DFT results

Mn2AcTlO6 (Imm2)
functional: r2SCAN+U
unscreened plasma frequency: 3.24 eV
root-mean-square Fermi velocity: 5.23 ×10⁵ m/s
product of electrical resistivity ρ and carrier mean free path λ: 25.6 ×10⁻¹⁶ Ω m²
min. plasma freq.: 2.86 eV
maximum plasma energy ħω_p: 3.49 eV
product of bulk resistivity and mean free path (ρ_0λ) along the optimal axis: 22.6 ×10⁻¹⁶ Ω m²

SnCdCu2Se2S2 (C2), S on the Se site, growth conditions giving the lowest defect formation energy
functional: r2SCAN with HSE06 band edges
formation energy in the 0 charge state with the Fermi level at the valence band maximum: 0.05 eV
formation energy in the -1 charge state with the Fermi level at the valence band maximum: 1.71 eV

CsBrF2 (R-3m)
functional: DFT-r2SCAN
remark: doubtful
hole eff. mass (directional harmonic avg.): 3.553 m_0

body-centered orthorhombic BeH2
functional: DFT-r2SCAN
mean atomic volume: 7.8 A^3/atom
experiment: volume 8.09 Å³/atom (diffraction)

Al2Sr3P4 (C2/c), hole transport
functional: HSE06+SOC
Seebeck coefficient S at T = 300 K and doping concentration 1e+18 cm⁻³: 427 μV K⁻¹
Seebeck coefficient S at T = 300 K and doping concentration 1e+19 cm⁻³: 236 μV K⁻¹
Seebeck coefficient S at T = 300 K and doping concentration 1e+20 cm⁻³: 86 μV K⁻¹
Seebeck coefficient S at T = 300 K and doping concentration 1e+21 cm⁻³: 12 μV K⁻¹

sapphire (Al2O3), complex of the O self-interstitial and Al-site Ga
functional: DFT-HSE06
binding energy (E_F = E_v + E_g/2, energy released on pairing): 0.03 eV
binding energy (neutral defects, energy released on pairing): 0.03 eV

SnZn2Ca2 (Cmmm)
functional: DFT-r2SCAN
computed energy gap including spin-orbit interaction: 0.00 eV

Pt5Co24 (I4/m)
functional: DFT-r2SCAN
mass density: 11.66 g cm⁻³
atomization energy per atom: 4.92 eV atom⁻¹
electronic density of states at the Fermi level N(E_F): 0.85 per eV per atom

ordered Sr0.2Ca0.8O (C2/m), O vacancy, direct coordinates 0 0 0.5, Wyckoff symbol 2c
functional: r2SCAN with HSE06 band edges
remark: further charges may be stable
luminescence band width at 300 K for capture of an electron by the defect with charge +2: 0.56 eV

aluminum(110)/Nb5Se4(100)
functional: r2SCAN+rVV10
work of separation: 0.947 J/m²
shortest interatomic distance across the interface: 2.65 Å
contact potential difference: 0.198 eV

Sc6Ir5Cu (Immm)
functional: DFT-r2SCAN
avg. Bader vol. (Sc): 9.7 Å3
avg. Bader vol. (Ir): 24.7 Å3
avg. Bader vol. (Cu): 17.4 Å3

Ga6ZnAg3 (P-3m1)
functional: DFT-r2SCAN
real relative permittivity (n² − k²) at 633 nm: -32
ε_2 at 633 nm: 25

GaVTi2C (P4/mmm)
functional: DFT-r2SCAN
main component V_zz of the EFG tensor at C: -0.70 ×10²¹ V/m²
asymmetry parameter of the electric field gradient at C: 0.00

YTm2HoN4 (P2/m)
functional: DFT-r2SCAN
density of states effective mass for electrons: 0.58 m_0
effective density of states at the conduction band edge at 300 K: 1.1e+19 cm⁻³
energy separation to the next conduction band: 0.00 eV
effective hole mass: 0.48 m_0
m*_DOS,h: 1.2 m_0
hole effective density of states (Nv) at 300 K: 3.1e+19 cm⁻³

BaSrPtSi (R3m)
functional: DFT-HSE06
lowest ω_opt(Γ) (< 0 if imaginary): 64.40 1/cm

Ti2ScBa3O8 (P-3m1)
functional: r2SCAN+U
logarithmic derivative of the magnetic moment with respect to volume: 0.19
modulus of hydrostatic compression: 94.2 GPa

AgCuHgSiSe4 (I-4), Si vacancy, in the growth that favours it most
functional: r2SCAN with HSE06 band edges
remark: further charges may be stable
formation energy in the +2 charge state with the Fermi level at the valence band maximum: 1.80 eV
formation energy in the +1 charge state with the Fermi level at the valence band maximum: 2.35 eV
formation energy in the 0 charge state with the Fermi level at the valence band maximum: 2.34 eV
formation energy in the -2 charge state with the Fermi level at the valence band maximum: 3.80 eV
formation energy in the -3 charge state with the Fermi level at the valence band maximum: 5.00 eV
formation energy in the -4 charge state with the Fermi level at the valence band maximum: 6.49 eV

In2Ti7B12 (Fmm2)
functional: DFT-PBEsol
mass density: 5.48 g cm⁻³
E_hull (compound itself excluded from the hull): 24 meV atom⁻¹
electronic density of states at the Fermi level N(E_F): 0.21 per eV per atom

Sr2Pd3O8 (R-3m), holes
functional: r2SCAN+SOC
remark: The undoped crystal's own electrons and holes change the coefficient by 10 μV/K or more up to 10¹⁸ per cm³ at 600 K and up to 10¹⁹ at 900 K, and the second set's often at heavier doping and lower temperature too. Those values, of which some even have their sign reversed, hang on the gap, and on giving electrons and holes the same relaxation time. r2SCAN usually makes a gap too narrow. HSE06 gives these bands a gap of 2.35 eV
Seebeck coefficient S at T = 300 K and doping concentration 1e+18 cm⁻³: 628 μV K⁻¹
Seebeck coefficient S at T = 300 K and doping concentration 1e+19 cm⁻³: 430 μV K⁻¹
Seebeck coefficient S at T = 300 K and doping concentration 1e+20 cm⁻³: 237 μV K⁻¹
Seebeck coefficient S at T = 300 K and doping concentration 1e+21 cm⁻³: 79 μV K⁻¹

Yb2CoS2O14Te2 (P-1)
functional: DFT-HSE06
computed min. direct gap: 3.67 eV

SnZnF6 (R-3), at a temperature of 300 K
functional: DFT-r2SCAN
force from third-order IFCs as % of that from second-order IFCs at classical thermal displacements: 19
100 × τ_4ph⁻¹/τ_total⁻¹ for heat-carrying modes: 12
tunnelling contribution as a percentage of thermal conductivity: 7

c-Zr3N4 (I-43d)
functional: OFR2
computed band gap: 0.86 eV
experiment: band gap 1.6 eV (cubic (c-Zr3N4))

Mg2GeSe4 (Pnma)
functional: revPBE+D3
E_form: -0.85 eV atom⁻¹

Y4N2SeS2 (C2/m), free carriers (electrons)
functional: HSE06+SOC
Seebeck coefficient S at T = 300 K and doping concentration 1e+18 cm⁻³: -552 μV K⁻¹
Seebeck coefficient S at T = 300 K and doping concentration 1e+19 cm⁻³: -355 μV K⁻¹
Seebeck coefficient S at T = 300 K and doping concentration 1e+20 cm⁻³: -169 μV K⁻¹
Seebeck coefficient S at T = 300 K and doping concentration 1e+21 cm⁻³: -27 μV K⁻¹

LiH3SO (C2/m)
functional: DFT-r2SCAN
remark: doubtful
hole eff. mass (directional harmonic avg.): 1.684 m_0

CoTi5 (Cmcm), (101)-oriented surface, nonmagnetic calculation
functional: DFT-r2SCAN
work function φ: 4.12 eV

Zr3YN4 (Cmmm)
functional: DFT-r2SCAN
visible light transmittance of a 10 nm film: 81 %
hyperbolic bandwidth: 0.00 eV
average imaginary part of the interband relative permittivity (800–2500 nm): 7.5

bismuth(01-12)–1L-ZrSe2 interface
functional: r2SCAN+rVV10
work of adhesion W_adh for rigid separation: 0.387 J/m²
WF of the contact: 4.216 eV

CuBC4N4 (P-43m), Zn substituting for N, 1 in 16
functional: rMS-RPBEl
remark: doubtful: it includes the strain energy of another functional's geometry
energy of substitution: 4.74 eV

LiNbO3-type FeScO3 (R3c)
functional: r2SCAN+U
rms vibrational amplitude of iron along a single axis at T = 298 K: 0.065 Å
rms vibrational amplitude of scandium along a single axis at T = 298 K: 0.065 Å
rms vibrational amplitude of oxygen along a single axis at T = 298 K: 0.072 Å

In2Mg3Sc3 (Pm)
functional: DFT-r2SCAN
unscreened plasma energy of the conduction electrons: 2.87 eV
minimum unscreened plasma energy over polarizations: 2.57 eV
lowest plasmon energy ħω_pl: 12.36 eV
Q_LSP (−ε′/ε″) at 633 nm: 0.14
solar absorptivity of the opaque material: 43 %
visible light transmittance of a 10 nm film: 25 %

EuSiF6 (R-3m)
functional: DFT-HSE06
computed band gap: 4.66 eV